## nickel metavanadate [#136]
r²SCAN+U results
maximum on-site magnetic moment: 1.64 μ_B
saturation magnetisation μ_0M_s: 0.00 T
E(lowest non-FM order) − E(FM): -3.2 meV per magnetic atom

## L12 CoNi3 [Pm-3m]
DFT (r2SCAN) results
maximum on-site magnetic moment: 2.08 μ_B
saturation magnetisation μ_0M_s: 1.14 T
absolute value of the spin polarization at E_F: 80 %
E(lowest non-FM order) − E(FM): 70 meV per magnetic atom
observed: CoNi3 (alloy, Fm-3m): ordered moment 1.9 μB (for Co, neutron diffuse scattering); CoNi3 (Fm-3m): saturation moment per atom 0.9 μB (extrapolated to 0 K and infinite field, magnetic induction)

## VLi2F6 [#136]
r²SCAN+U results
remark: the magnetic order is undecided
maximum on-site magnetic moment: 0.78 μ_B
saturation magnetisation μ_0M_s: 0.13 T
E(lowest non-FM order) − E(FM): 0.0 meV per magnetic atom

## CoCa4O6 [#167]
r²SCAN+U results
maximum on-site magnetic moment: 1.06 μ_B
saturation magnetisation μ_0M_s: 0.00 T
E(lowest non-FM order) − E(FM): -1 meV per magnetic atom

## Li2Mn9GeO12 [P3m1]
r²SCAN+U results
maximum on-site magnetic moment: 3.94 μ_B
saturation magnetisation μ_0M_s: 0.00 T
E(lowest non-FM order) − E(FM): -143 meV per magnetic atom

## Ag5H2F12 [#12]
DFT (r2SCAN) results
maximum on-site magnetic moment: 0.56 μ_B
saturation magnetisation μ_0M_s: 0.00 T
E(lowest non-FM order) − E(FM): -21 meV per magnetic atom

## TcHf2Si2 [#127]
DFT (r2SCAN) results
remark: the magnetic order is undecided
maximum on-site magnetic moment: 0.28 μ_B
saturation magnetisation μ_0M_s: 0.05 T
absolute value of the spin polarization at E_F: 35 %
E(lowest non-FM order) − E(FM): 1.2 meV per magnetic atom

## HfSc2N [#156]
DFT (r2SCAN) results
remark: the magnetic order is undecided
maximum on-site magnetic moment: 0.21 μ_B
saturation magnetisation μ_0M_s: 0.00 T
absolute value of the spin polarization at E_F: 2 %
E(lowest non-FM order) − E(FM): -1 meV per magnetic atom